Computed values

According to a learned potential, amorphous silicon yttrium magnesium oxynitride (Y/(Si+Y+Mg) = 0.19, Mg/(Si+Y+Mg) = 0.18, N/(N+O) = 0.36) has a mass per unit volume of 3.307 g/cm3, an atom density of 79.972 atoms/nm³ and an average cation coordination number of 4.622.
According to DFT-HSE06, MgHg3S4 [P-43m] has a calculated energy band gap of 1.37 eV.
According to DFT-r2SCAN, AlIn₃Zn₄Sr₂ [P4̄m2] has an interband contribution to ε2 at 0.5 eV of 33, an interband contribution to ε2 at 0.75 eV of 26, an interband contribution to ε2 at 1 eV of 18, an interband contribution to ε2 at 1.25 eV of 15, an interband contribution to ε2 at 1.5 eV of 16 and an interband contribution to ε2 at 2 eV of 22.
According to DFT-r2SCAN, Sn₃Rh₄LaSr₂ [P4̄m2] has a modulus of the lanthanum nuclear quadrupole coupling e²Qq/h of 122 MHz and a max. NQR freq. (La) of 26.1 MHz.
According to DFT-HSE06, a freestanding sheet of OsLi₂Cl₆ [R3̄] (1 layer) (remark: doubtful: it includes the strain energy of another functional's geometry) has a formation enthalpy of -1.18 eV per atom.
According to HISS, W₅Nb₃ [Im3̄m] has a density of states within about 0.2 eV of the Fermi energy of 0.484 states/eV per atom.
At the rVV10 level, CaClI [C2/m] (+3% uniaxial strain along [001]) shows a strain energy per atom of 2.867 meV per atom and a uniaxial stress (tension positive) of 0.904 GPa.
At the DFT-r2SCAN level, Co3Ga2Zn2 [R-3m] (on the lattice of Co3Ga2Al2) shows a calculated energy band gap of 0.00 eV.
At the PET-OMat-S (machine-learned potential) level, Zn₃RuMg₄ [P4/mmm] shows a compression modulus of 58 GPa.
At the DFT-r2SCAN level, inverse spinel In₂MgO₄ [P4₁22] (at 600 K) shows a cubic anharmonic force as a percentage of the harmonic force at classical thermal displacements of 24, a percent of heat-carrying phonon scattering due to four-phonon processes of 6 and a percentage contribution of tunneling to thermal conductivity of 8.
At the DFT-r2SCAN level, MoTa₂Si₂ [P4/mbm] shows a R(450 nm) of 48 %, a R(550 nm) of 50 %, a R(633 nm) of 53 % and a R(650 nm) of 53 %.
According to r²SCAN + spin-orbit coupling, SnSr₂ [Pnma] (remark: The undoped crystal's own electrons and holes change the coefficient by 10 μV/K or more up to 10¹⁸ per cm³ at 600 K and up to 10¹⁹ at 900 K, and the second set's often at heavier doping and lower temperature too. Those values, of which some even have their sign reversed, hang on the gap, and on giving electrons and holes the same relaxation time. r2SCAN usually makes a gap too narrow. HSE06 gives these bands a gap of 0.57 eV) has a relaxation-time-normalized electrical conductivity of the undoped crystal at 300 K of 0.00011 ×10¹⁸ per Ω m s, a relaxation-time-normalized electrical conductivity of the undoped crystal at 600 K of 0.036 ×10¹⁸ per Ω m s and a relaxation-time-normalized electrical conductivity of the undoped crystal at 900 K of 0.34 ×10¹⁸ per Ω m s.
At the DFT-r2SCAN level, Sn₂CaO₅ [P1̄] shows a r2SCAN band gap without spin-orbit coupling of 2.50 eV.
At the r²SCAN+rVV10 level, InAcBaS₄ [P2₁/m] shows an average Bader volume of Ba of 27.4 Å^3, an average Bader volume of In of 17.2 Å^3, an average Bader volume of Ac of 24.7 Å^3 and an average Bader volume of S of 32.1 Å^3.
At the DFT-r2SCAN level, Ta2Nb5Pd2 [P-1] shows a compression modulus of 189 GPa.
According to DFT-r2SCAN, Nb₂TiSnS₈ [Cm] has a calculated energy band gap of 0.00 eV.
According to r²SCAN+U shifted to the HSE06 gap, CrO(OH) [Pmn21] has an index of refraction for a-polarized light (589 nm) of 2.12, a nb(589 nm) of 2.13 and a refractive index n in the crystallographic c direction at λ = 589 nm of 2.13. In experiments on CrO(OH) (phase not stated), the refractive index is 2.155 (at 589 nm, in the basal plane) and the refractive index is 1.975 (at 589 nm, along c).
According to DFT-r2SCAN, Pt₆Sr₂SbAs [Pmmn] has a minimum Pt–As interatomic distance of 2.44 angstrom, a minimum Pt–Sb interatomic distance of 2.58 angstrom and a minimum Sr–Pt interatomic distance of 3.17 angstrom.
According to DFT-r2SCAN, CuLaO₂ [Pmma] (remark: without LO-TO splitting) has a maximum zone-center phonon frequency (no LO-TO splitting) of 631 cm^-1. Experiment gives CuLaO2 (3-layer polytype, R-3m) a highest zone-centre phonon of 652 cm⁻¹ (powder, Raman).
At the r²SCAN with HSE06 band edges level, F on S's site in Sr2Bi2O2S3 [C2/m] (site 4i at 0.37 0 0.29, in the growth that favours it most) (remark: further charges may be stable) shows a formation energy (charge 0, Fermi level at VBM) of 1.59 eV and a formation energy (charge -1, Fermi level at VBM) of 2.88 eV.
According to DFT-r2SCAN, a CrY₂S₄(1 0 1) slab [Pca2₁] (S (out of YCrS₂) termination above S, Y (out of YS), Cr (out of CrS) and S and, on the other side, S (out of CrS) termination above S (out of YS), YCrS (out of YCrS₂) and S) has an avg. surface energy γs of 0.77 J/m² and a mean tensile surface stress τ (in-plane average) of 0.8 N/m.
At the r²SCAN+rVV10 with HSE06 band edges level, the MoO₃(100)/Cu₂ZnSnS₄(100) heterointerface shows a valence band offset ΔEv (positive if lower in Cu₂ZnSnS₄) of -1.93 eV and a conduction band offset ΔEc (positive if lower in Cu₂ZnSnS₄) of -0.0588 eV.
At the DFT-r2SCAN level, Ir₆FeCr₅ [Immm] shows a N_3d(EF) of Cr in states/(eV·Cr atom) of 0.91, a N_3d(EF) of Fe in states/(eV·Fe atom) of 0.55 and a N_5d(EF) of Ir in states/(eV·Ir atom) of 0.72.
According to r²SCAN+rVV10, Cr₂MnK₂Se₆ [C2/m] has an average Bader volume of K of 21.7 Å^3, an average Bader volume of Mn of 10.4 Å^3, an average Bader volume of Cr of 10.7 Å^3 and an average Bader volume of Se of 31.6 Å^3.
At the r²SCAN+rVV10 with HSE06 band edges level, a Sn substitutional on Mo in 2H-MoS₂ [P6₃/mmc] shows a N_unpaired (q = -1) of 1 and a N_unpaired (q = -2) of 0.00.
According to DFT-HSE06, a Si antisite on the Mg site in Mg₂SiO₄ [Fd3̄m] has an ε(2+/0) − Ev of 5.02 eV, an Ec − ε(2+/0) of 1.96 eV, an ε(0/−) − Ev of 6.69 eV and an Ec − ε(0/−) of 0.29 eV.
At the r²SCAN shifted to the HSE06 gap + spin-orbit coupling level, Pb₃GeBr₆Cl₂ [C2/m] shows a calculated blueshift of the absorption onset from the bandgap of 0.19 eV, an absorption threshold for vertical transitions at α = 10 μm⁻¹ of 3.07 eV, an α_direct at λ = 589 nm of 0.00 per μm and an ideal PCE at 0.5 μm absorber thickness (direct transitions only) of 10.2 %.
At the DFT-HSE06 level, CrCsN₂ [Fd3̄m] shows a calculated bandgap Eg for a single spin orientation of 3.04 eV.
According to r²SCAN+rVV10, Cu(001) deposited on tetragonal zirconia-structured ZrO₂(101) has an interface distance d_int of 1.75 angstrom.
According to SevenNet-l3i5 (machine-learned potential), Pd₁₅Pt [P6̄m2] has a single-crystal elastic constant C44 of 40.13 GPa, a VRH Poisson's ratio of 0.365, an aggregate compressional wave velocity VP of 4.427 km s⁻¹, a transverse sound velocity vt of the polycrystalline aggregate of 2.039 km s⁻¹ and a ΘD (elastic) of 274.3 K.
According to r²SCAN+rVV10, Sn₂AgGeTe₄ [P2/m] has a centre of gravity of the occupied Ge 4s states with respect to the Fermi energy of -7.53 eV, an occupation n_4p per Ge atom of 2.2, an occupation n_5s per Te atom of 1.8, a centre of gravity of the occupied Te 5s states with respect to the Fermi energy of -11.44 eV, an occupation n_5p per Te atom of 4.3 and a centre of gravity of the occupied Te 5p states with respect to the Fermi energy of -3.00 eV.
According to DFT-r2SCAN, Co₆ScGe₄ [P6̄m2] has a modulus of rigidity of 75.7 GPa, an elastic modulus of 196 GPa, a Poisson ratio of 0.29, a theoretical density of 8.06 g/cm3, a hydrostatic bulk modulus of 155 GPa and a universal anisotropy index (5G_V/GR + KV/KR − 6) of 0.14.